DFT results

Task: estimate the r2SCAN0 result for alpha-iron tetraphosphide in P2₁/c, monoclinic.
Answer: cell volume per atom 14 Å³ per atom
In experiments on FeP4 (C2221), the volume is 14.13 Å³/atom (diffraction).

Q: What does r²SCAN give for MgAl3GeN5 in Pm?
A: The cell volume per atom is 11 Å³ per atom.

Task: estimate the GGA-PBEsol result for In4NAs3 in Pmm2.
Answer: cell volume per atom 24 Å³ per atom

Q: What does r²SCAN give for InTi5Se2S6 in C2/m?
A: The cell volume per atom is 19 Å³ per atom.

Q: What does r2SCAN+rVV10 give for rhombohedral In₃Lu₂P₅ in R-3m, rhombohedral?
A: The cell volume per atom is 21 Å³ per atom.

Task: estimate the GGA-PBEsol result for Sb3Se2S2 in C2/m.
Answer: cell volume per atom 28 Å³ per atom

Q: What does r²SCAN give for tetragonal Zr₃Mg in P4/mmm, tetragonal?
A: The cell volume per atom is 23 Å³ per atom.

Q: What does r²SCAN give for trigonal AlZnNi₄Ti₂ in P-3m1, trigonal (under uniaxial strain of -3.6% in the [1-100] direction)?
A: The cell volume per atom is 13 Å³ per atom.

Q: What does SevenNet-0 (machine-learned potential) give for monoclinic PtHf₂Ge in P2₁/m, monoclinic?
A: The cell volume per atom is 19 Å³ per atom.

Q: What does r²SCAN give for trigonal Sn₃FeMn₄ in P-31m, trigonal?
A: The cell volume per atom is 17 Å³ per atom.

Q: What does DFT-LDA give for Hf2AgCu in P4mm?
A: The cell volume per atom is 17 Å³ per atom.

Task: estimate the rev-vdW-DF2 result for monoclinic MoTiSe₄ in P2/m, monoclinic.
Answer: cell volume per atom 21 Å³ per atom

Q: What does r²SCAN give for trigonal SnAl₅Ac₃O₁₄ in P321, trigonal?
A: The cell volume per atom is 13 Å³ per atom.

Q: What does r2SCAN+rVV10 give for monoclinic InSb₃S₆ in C2/m, monoclinic?
A: The cell volume per atom is 24 Å³ per atom.

Q: What does r2SCAN+U+rVV10 give for Cs4CaMn3Cl12 in Im-3m?
A: The cell volume per atom is 27 Å³ per atom.

Task: estimate the r²SCAN result for Y2Pt3Sn5 in Ibam.
Answer: cell volume per atom 23 Å³ per atom